Calculated properties

When CdF8Pb3 (space group Pm-3m, no. 221) is calculated with PET-OMAD-S (machine-learned potential), the isotropic shear modulus μ (Hill approximation) is 22.24 GPa, the E_Hill is 61.12 GPa, the largest normal-mode wavenumber at the simulation cell's Brillouin-zone center is 335.3 1/cm, the alloy formation enthalpy from the Fm-3m parent compounds PbF2 and CdF2 is 11.86 meV atom⁻¹, the Poisson's ratio (Voigt–Reuss–Hill average) is 0.374 and the polycrystalline longitudinal sound velocity is 3.795 km/s.

We ran r²SCAN on gray tin (Sn) (+2% uniaxial strain along [111], other dimensions held) (remark: without LO-TO splitting) and found that its maximum zone-center phonon frequency (no LO-TO splitting) is 184 1/cm. When Sn (diamond cubic (alpha-Sn), Fd-3m) is measured, the highest zone-centre phonon is 198 cm⁻¹ (film, 300 K, Raman spectroscopy).